DFT results

Li2Y2USe6 (space group C2/m) by r2SCAN+rVV10 -> electron effective mass along a direction 4° from [100] 2.6 m_e, conduction-band effective mass along b 4.4 m_e, electron effective mass along a direction 4° from the reciprocal axis c* 18 m_e
orthorhombic Ag2MgBa6 (space group Immm) by r2SCAN -> E_form -0.13 eV per atom
triclinic AlPSe3S (1-11) (space group P1), terminated by a half layer of Se over S, from the bulk band edges by r2SCAN+rVV10 -> E_vac − E_VBM 6.91 eV
orthorhombic Pd2NiCa2 (space group Immm) by r2SCAN -> dNN(Ni–Pd) 2.53 Å, dNN(Ca–Pd) 2.95 Å
orthorhombic ReAl3O8 (space group Cmmm) by r2SCAN -> volume 9.5 Å³ per atom
orthorhombic barium fluoride by r2SCAN -> isochoric specific heat capacity (298 K) 0.397 J g⁻¹ K⁻¹
C8H16Au2N8Zn (space group C2/m) by r2SCAN and r2SCAN+rVV10 -> static εr 5.5
Li4Sc3NpTe8 (space group R-3m) by r2SCAN+rVV10 -> unsigned on-site spin magnetic moment (Np, w/ SOC) 3.60 μB, net spin magnetic moment including spin–orbit interaction 3.88 μB per formula unit
hexagonal SnZnCa (11-24) (space group P63/mmc), terminated by SnZnCa over SnZnCa by r2SCAN -> surface energy σ 0.82 J/m2
rhombohedral PtY6O12 (space group R-3) by r2SCAN -> calculated density 5.95 g/cc
orthorhombic Zn2SrO3 (space group Immm) by a hybrid's calculation of manganese's light (HSE06 ΔSCF on r2SCAN+U's structure, scaled to measurement) -> Eem(Mn²⁺) 1.578 eV
tetragonal InCo2Sc3 (space group P4/mmm) by r2SCAN -> ρλ product along the least favorable axis 40.9 ×10⁻¹⁶ Ω m², spin polarisation of the current 74 %